First-principles data

HSE06 predicts that manganese monoxide (space group No. 8) (pressure: 4 GPa) has a calculated bandgap of 1.92 eV. When MnO (Fm-3m) at ambient pressure is measured, the band gap is 3.7 eV.
r²SCAN+rVV10 predicts that AgBr6KOs (space group No. 149) has a magnitude of the Os spin magnetic moment with spin-orbit coupling of 1.07 μ_B.
r2SCAN gives Ni5P2Sc (space group No. 71) a Re εr at 633 nm wavelength of -3.5 and an imaginary permittivity ε″ at 633 nm of 16.
r²SCAN+rVV10 with HSE06 band edges gives a cubic AlAs(110)/orthorhombic LaScO3(100) stack a valence-band offset (AlAs minus LaScO3) of 3.01 eV and a conduction-band offset (AlAs minus LaScO3) of -0.845 eV.
r2SCAN predicts that a chemically disordered alloy of FeNi0.75Pd0.25 (space group No. 123) has an E_f of -0.09 eV per atom.
r²SCAN with HSE06 band edges predicts that Lu on CdSe(10-10) (remark: this method failed a lab check: a barrier's change between two contacts on one III–V crystal; this method failed a lab check: a barrier's change between two nitrides or other such compounds on Si or Ge) has a barrier height ΦBn of -0.458 eV and a barrier height ΦBp of 1.87 eV.
vdW-DF-C09 predicts that ordered Mg0.5Hg0.5O (space group No. 166) (under uniaxial strain of +2.4% in the [0001] direction, other dimensions fixed) has a calculated smallest direct gap of 1.809 eV.
r2SCAN predicts that La4Ru2Zn3 (space group C2/m) has an E_f of -0.31 eV per atom.
r²SCAN+rVV10 gives BaS2Sn (space group No. 14) a B/G ratio of 1.94, a longitudinal sound velocity of 3.49 km s⁻¹, a transverse elastic wave velocity vt of 1.93 km s⁻¹, an average sound velocity of 2.15 km s⁻¹, a Debye temperature of 209 K and a minimum phonon thermal conductivity of 0.43 W/mK. Measurements on it find a Debye temperature of 198 K (monoclinic, powder, calorimetric, heat capacity).
PBEsol gives SbScV (space group No. 139) a c33 of 202.3 GPa, a c44 of 53.00 GPa, a polycrystalline Poisson's ratio ν (Hill average) of 0.284, a polycrystalline longitudinal sound velocity of 5.408 km s⁻¹, a S-wave velocity of the polycrystalline material of 2.968 km s⁻¹ and a Debye characteristic temperature from elastic data of 369.9 K.
r2SCAN gives BGa2LaRu2 (space group No. 123) (spin-orbit: if heavy) a 300 K resistivity of 8-nm-wide square nanowires from r2SCAN, corrected for spin-orbit interaction where applicable of 52.3 μΩ·cm.
r²SCAN+rVV10 predicts that CuAu(101) on an OsB2(110) substrate has an interfacial cleavage energy of 2.91 J/m², a metal–substrate work of adhesion Wa (not exceeding 2σ_metal) of 2.81 J/m², a Young's contact angle of 0 degrees and a metal–substrate distance of 1.86 Å.
HSE06 predicts that Ba2NiTeO6 (space group Fm-3m) has a maximum absolute site-projected moment within Ni spheres of 1.74 μ_B.
r²SCAN+rVV10 predicts that BiIn4Sb3 (space group No. 10) has a magnetic moment per atom of 0.00 μB/atom.
r²SCAN with HSE06 band edges predicts that the point defect H_i in delta′-strontium metasilicate (space group No. 14) (optimal growth conditions for forming the defect) has an E_form (EF at midgap) of 0.92 eV.
r2SCAN predicts that Ce4La12OTe31 (space group No. 8) (remark: the magnetic order is undecided) has a magnetic moment per atom of 0.00 μB/atom.
r²SCAN+rVV10 with HSE06 band edges predicts that the point defect Se_Sb in SbSe3Y (space group No. 11) (optimal growth conditions for forming the defect) has an E_form (EF at midgap) of 1.09 eV.
r2SCAN predicts that MgIr5Zn6 (space group Immm) has a bare Drude plasma energy of 4.69 eV, a lowest principal unscreened plasma frequency of 4.22 eV, a lowest plasmon energy of 19.45 eV, a Q_LSP (−ε′/ε″) at 633 nm of 0.21, an absorptance averaged over the solar spectrum in the opaque limit of 39 % and a VLT (10 nm film) of 24 %.
r2SCAN gives Sc2PTe (space group R-3m) a mean atomic volume of 21.9 Å^3/atom.
optB88-vdW predicts that 2H-CuO2Sc (space group No. 194) has a mean atomic volume of 12.9 Å^3/atom. As measured, it has a volume of 12.77 Å³/atom (100 K, diffraction).
r2SCAN gives amorphous Ta80Si20 (remark: a learned potential made the glass) an electrical resistivity at 300 K from the Kubo-Greenwood formula of 175 μΩ·cm.
r²SCAN+rVV10 predicts that SnSb4Te7 (space group P-3m1) has a m* of holes parallel to the (001) plane of 0.085 mₑ and a hole effective mass along the c axis of 0.26 mₑ.
SCAN+rVV10 predicts that Ta substituting for As (6-fold site) in As2Se3 (space group C2/m) (1 in 12) (remark: doubtful: it includes the strain energy of another functional's geometry) has a substitution energy E_sub of -0.70 eV.
r2SCAN gives Na2PtS2 (space group No. 36) a frequency of the highest polar LO mode of 357 cm-1.